Calculated properties

PET-OMat-S (machine-learned potential) gives Ti6AgGa in P-6m2 a volume of 16.8 Å³ per atom.

r2SCAN+rVV10 gives a random alloy of ZnxGe1−xTe (x = 0.629) in F-43m (remark: The cell didn't keep the structure that is given, since its atoms moved up to 1.1 Å from their sites and it was strained by 12%, so its values are those of a distorted form) a volume of 29.2 Å³ per atom.

r2SCAN predicts that GaSc3O in C2/c has a volume of 17.8 Å³ per atom.

r2SCAN gives In2Ba3As4 in C2/m a volume of 32.0 Å³ per atom.

r2SCAN predicts that PbSi7C2Ge6 in Imm2 (uniaxially strained by +0.8% along [001]) has a volume of 19.0 Å³ per atom.

r2SCAN-L gives PtK2S2 in Cmc21 a volume of 24.9 Å³ per atom. Measurements on PtK2S2 (Immm) find a volume of 23.82 Å³/atom (diffraction).

r2SCAN predicts that GaTi3 in Pm-3n has a volume of 16.2 Å³ per atom. Experimentally, GaTi3 (P63/mmc) has a volume of 16.54 Å³/atom (diffraction).

r2SCAN predicts that Ag4AuSn in Amm2 has a volume of 18.5 Å³ per atom.

r2SCAN gives Fe2Cr in I4/mmm a volume of 11.8 Å³ per atom.

r2SCAN+rVV10 predicts that ordered GeTe0.8Se0.2 in I4/mmm has a volume of 25.4 Å³ per atom.

WC gives ZrNi2P2 in I4/mmm a volume of 12.8 Å³ per atom.

r2SCAN gives Li3Ag2F4 in R-3m a volume of 10.2 Å³ per atom.